Measured properties

formula	volume of the unit cell (measured)
LaH2 (fcc, Fm-3m, 12 atoms per cell)	182.2 Å³, or 15.18 Å³ per atom
ZrN (Fm-3m, 8 atoms per cell)	95.76 Å³, or 11.97 Å³ per atom
V3Sb (Pm-3n, 8 atoms per cell, diffraction)	120.6 Å³, or 15.07 Å³ per atom
Ag3IN2O6 (P212121, Z = 4, diffraction)	738 Å³, or 15.38 Å³ per atom
CaTe (NaCl type, Fm-3m, Z = 4)	257.3 Å³, or 32.16 Å³ per atom
ErCrO3 (Pnma, Z = 4, powder, 295 K, X-ray Rietveld)	217.3 Å³, or 10.86 Å³ per atom
Li3GaN2 (cubic, Ia-3, Z = 16)	888.3 Å³, or 9.25 Å³ per atom
U6Ni (I4/mcm, Z = 4, diffraction)	560.3 Å³, or 20.01 Å³ per atom
K2SnCl6 (K2PtCl6 type, Fm-3m, 36 atoms per cell)	994 Å³, or 27.61 Å³ per atom
SnSb4Te7 (P-3m1, Z = 1)	383 Å³, or 31.92 Å³ per atom
TiS2 (1T, CdI2-type, P-3m1, Z = 1)	57.25 Å³, or 19.08 Å³ per atom
ZrV2 (C14, P63/mmc, Z = 4)	209.1 Å³, or 17.42 Å³ per atom
K4Nb2S11 (Pca21, Z = 4, 293 K, diffraction)	1759 Å³, or 25.87 Å³ per atom
Rb2TcNO2F5 (Cmcm, Z = 4, 200 K, diffraction)	796.3 Å³, or 18.10 Å³ per atom
HgTl2GeTe4 (tetragonal, I-42m, 16 atoms per cell)	493.7 Å³, or 30.85 Å³ per atom
FeH10N2Cl5O (Pnma, Z = 4, diffraction)	955.4 Å³, or 12.57 Å³ per atom
CoSi (cubic chiral B20 (FeSi type), P213, Z = 4, single crystal, 300 K, single-crystal X-ray diffraction)	87.79 Å³, or 10.97 Å³ per atom
NiAl2O4 (spinel, Fd-3m, 56 atoms per cell, powder, 294 K, quenched from 1273 K, X-ray diffraction)	521.2 Å³, or 9.31 Å³ per atom
MgGeF6 (LiSbF6 type, R-3, hexagonal axes, Z = 3)	292.6 Å³, or 12.19 Å³ per atom
Co3O4 (spinel, Fd-3m, 56 atoms per cell)	528.3 Å³, or 9.43 Å³ per atom
Bi (R-3m, hexagonal axes, 6 atoms per cell, X-ray diffraction)	212.4 Å³, or 35.40 Å³ per atom
ZrOs2 (C14, P63/mmc, 12 atoms per cell)	197.8 Å³, or 16.48 Å³ per atom
SiP2O7 (cubic, Pa-3, 40 atoms per cell)	417.7 Å³, or 10.44 Å³ per atom
Fe7Ta6 (Fe7W6 type, R-3m, hexagonal axes, Z = 3, X-ray diffraction)	563.5 Å³, or 14.45 Å³ per atom
HgH10N2Cl4O (Pbam, 72 atoms per cell, 299 K, diffraction)	929.6 Å³, or 12.91 Å³ per atom
V4AlC3 (P63/mmc, 16 atoms per cell)	169.1 Å³, or 10.57 Å³ per atom
NdH22C4O10Cl3 (P-1, Z = 2, 293 K, diffraction)	771.9 Å³, or 9.65 Å³ per atom
Cs3Y2I9 (Cs3Cr2Cl9 type, P63/mmc, Z = 2, single crystal, X-ray diffraction)	1302 Å³, or 46.51 Å³ per atom
CaSO4 (Cmcm, Z = 4, diffraction)	305.1 Å³, or 12.71 Å³ per atom
HfZn2 (MgNi2 type (C36), P63/mmc, Z = 8)	394 Å³, or 16.42 Å³ per atom
Cs2LiGaF6 (P-3m1, Z = 1, diffraction)	172 Å³, or 17.20 Å³ per atom
Ba2LiOsO6 (Fm-3m, Z = 4, time-of-flight neutron powder diffraction)	531.7 Å³, or 13.29 Å³ per atom